First-principles data

RbMoBr3Cl3 (Cm) by r2SCAN+U+rVV10 => enthalpy of formation -1.06 eV per atom
BiMgSeI3 (P3m1) by r2SCAN+rVV10 => rigidity modulus 11 GPa, Young's modulus 28 GPa
SiOxNy glass (O:N = 74:26) by r2SCAN+rVV10 (remark: a learned potential made the glass; the cells have voids) => material density 2.44 g/cm^3
LaIrGe3 (I4mm) by r2SCAN + SOC (remark: The undoped crystal's own electrons and holes change the coefficient by 10 μV/K or more up to 10²¹ per cm³ at 300 K, up to 10²¹ at 600 K and up to 10²¹ at 900 K, and the second set's often at heavier doping and lower temperature too. Those values hang on the overlap, and on giving electrons and holes the same relaxation time. HSE06 gives these bands no gap) => Seebeck coefficient S of the undoped material at 300 K 2 μV K⁻¹, Seebeck coefficient S of the undoped material at 600 K 4 μV K⁻¹, Seebeck coefficient S of the undoped material at 900 K 4 μV K⁻¹
monoclinic Sr2ScSbO6, strontium-on-scandium antisite by r2SCAN with HSE06 band edges (remark: further charges may be stable) => no. of unpaired e⁻ (charge 0) 1, no. of unpaired e⁻ (charge -1) 0.00
Fe3Pt (P6_3/mmc) by r2SCAN => largest atom-resolved magnetic moment 3.11 μ_B, saturation magnetization 2.08 T, unsigned degree of spin polarisation at EF 60 %, FM stabilisation energy against the most favourable competing order 92 meV per magnetic atom [experiment: Fe3Pt (Cu3Au type, Pm-3m): saturation moment per atom = 2.24 μB (0 K, ordered state); Fe3Pt (Pm-3m): ordered moment = 2.7 μB (for Fe)]
Na6Mo10O33 (P-1) by r2SCAN => ΔE_hull 17 meV/atom, cohesive energy per atom 5.34 eV per atom, D_calc 4.00 g/cm^3
RbNi(CN)2Br (I4/mmm) by r2SCAN shifted to the HSE06 gap => real part of the refractive index at 589 nm with the electric field perpendicular to c 1.79, RI at 589 nm (along c) 1.89
Y6SbS5 (C2/m) by r2SCAN => luminous transmittance of a 10 nm thick film 76 %, hyperbolic bandwidth 0.00 eV, mean imaginary dielectric constant ε₂ due to interband transitions at wavelengths of 800 to 2500 nm 23
Y2Zr3Zn2 (R3m) by r2SCAN => unscreened plasma frequency 1.25 eV, rms electron group velocity at EF 2.33 ×10⁵ m/s, ρ0 × λ 79.0 ×10⁻¹⁶ Ω m², lowest plasma frequency ωp 0.86 eV, largest principal plasma frequency 1.41 eV, ρλ product along the best axis 64.5 ×10⁻¹⁶ Ω m²
Rb3TaTe2S2 (Fmm2) by r2SCAN+rVV10 => zz component of the Ta electric-field-gradient tensor in its principal axis system -8.77 ×10²¹ V/m², Ta quadrupolar asymmetry parameter ηQ 0.39, Ta quadrupolar coupling magnitude 673 MHz, highest ν_NQR(Ta) 142 MHz, zz component of the Te electric-field-gradient tensor in its principal axis system -8.44 ×10²¹ V/m², Te quadrupolar asymmetry parameter ηQ 0.86
NaZnP (P4/nmm), phosphorus self-interstitial by HSE06 => transition level (+1/-1) above Ev 0.78 eV, transition level (+1/-1) below Ec 0.99 eV
MgNi6Al8 (R-3) by r2SCAN => single-crystal elastic constant C11 238 GPa, single-crystal elastic constant C12 82.6 GPa, single-crystal elastic constant C13 68.2 GPa, single-crystal elastic constant C33 299 GPa, single-crystal elastic constant C44 89.6 GPa, single-crystal elastic constant C14 0.2 GPa
Ga2TiF6 (P-3m1) by HSE06 => calculated band gap energy Eg of the free-standing monolayer 3.33 eV
Mg2ZnO3 (P-3m1), aluminum-for-magnesium substitution by r2SCAN with HSE06 band edges => donor level (+1/0) above Ev 4.94 eV, donor level (+1/0) below Ec 0.02 eV
Fr2TiH6 (P-3m1), using the Fr2HfH6 cell parameters by r2SCAN => Voigt–Reuss–Hill shear modulus 6.44 GPa, Hill Young's modulus EH 15.91 GPa, elastic stiffness c11 25.87 GPa, elastic stiffness c12 8.35 GPa, elastic stiffness c13 4.00 GPa
zinc silicate phase III by r2SCAN => centroid of the Zn-projected phonon DOS 188 1/cm, centroid of the Si-projected phonon DOS 588 1/cm, centroid of the O-projected phonon DOS 504 1/cm
SrCdSSe (R3m) by PET-OMat-S+D3(BJ) (machine-learned potential) => atomic volume 24.7 Å³ per atom
ZnMn4O8 (R-3m) by r2SCAN+U => avg. on-site spring constant k of Zn 123 N/m, avg. on-site spring constant k of Mn 360 N/m, avg. on-site spring constant k of O 211 N/m
Ta3W3B4 (Cm) by r2SCAN => lattice parameter a 8.553 angstrom, lattice parameter b 8.612 angstrom, unit cell dimension c 3.252 angstrom
Y4GeAsTe2 (P2/m) by r2SCAN+rVV10 => distance between the nearest yttrium and germanium atoms 2.86 angstrom, distance between the nearest yttrium and arsenic atoms 2.89 angstrom, distance between the nearest yttrium and tellurium atoms 3.11 angstrom
Li2B2O4(OH)4 (P2_1/c) by r2SCAN+rVV10 => specific isochoric heat capacity cv at T = 298 K 1.21 J g⁻¹ K⁻¹
AcCoTcO6 (P312) by r2SCAN+U shifted to the HSE06 gap => calculated optical absorption onset relative to Eg 0.09 eV, photon energy at which the direct absorption coefficient reaches 10 μm⁻¹ 2.97 eV, α at 589 nm (direct transitions only) 2.4 per μm, ideal PCE at 0.5 μm absorber thickness (direct transitions only) 18.5 %
Zr on an a-SiO2 substrate by r2SCAN with HSE06 band edges (remark: a learned potential made the glass; doubtful) => EF − Ev at the interface 5.54 eV
Er(HSO4)3 (P2_1/c) by r2SCAN => electron density-of-states effective mass 1.5 mₑ, effective density of states at the conduction band edge at 300 K 4.6e+19 cm^-3, energy distance from the lowest conduction band to the next 0.00 eV, hole effective mass mp* 30 mₑ, hole DOS mass mdh 15 mₑ, valence band effective density of states Nv at 300 K 1.5e+21 cm^-3
La3Pd4Zn4 (Immm), (121) surface plane by r2SCAN => E_vac − EF 3.50 eV
KLiSiAs2 (Fddd), (001) surface by r2SCAN => γ_surf 0.25 J/m2
Li4CaP2 (R-3m) by r2SCAN => average QTAIM atomic volume of Li 3.7 Å3, average QTAIM atomic volume of Ca 14.4 Å3, average QTAIM atomic volume of P 43.5 Å3
Gd3Ni2Hg2 (Cmmm) by r2SCAN => unscreened plasma frequency 3.43 eV, rms electron group velocity at EF 4.07 ×10⁵ m/s, ρ0 × λ 18.1 ×10⁻¹⁶ Ω m², lowest plasma frequency ωp 2.51 eV, largest principal plasma frequency 3.82 eV, ρλ product along the best axis 14.6 ×10⁻¹⁶ Ω m²
Se2S (P2_1/c), temperature: 900, bands: hse06, carriers: electrons, doping: 19 by AMSET without the carriers' screening of phonons (r2SCAN's bands fitted to HSE06's, with spin-orbit coupling) => S (AMSET, ne = 10¹⁹ cm⁻³, T = 900 K) -589 μV K⁻¹, AMSET power factor at 900 K and optimal electron doping 10.5 μW/(cm K²), AMSET power factor at 900 K and optimal electron doping along the most favourable axis 28.8 μW/(cm K²), n-type power factor anisotropy at 900 K (AMSET, best-axis peak over worst-axis value at the same doping) 31.2, zT_max (n-type, 900 K, assumed κ_lat) 0.67
SrRhBi (P2_1/m) by r2SCAN+rVV10 => ε1 at 633 nm 5.8, ε2 at 633 nm 17
Hf6VSb2 (P-62m) by PBEsol => enthalpy of formation -0.36 eV per atom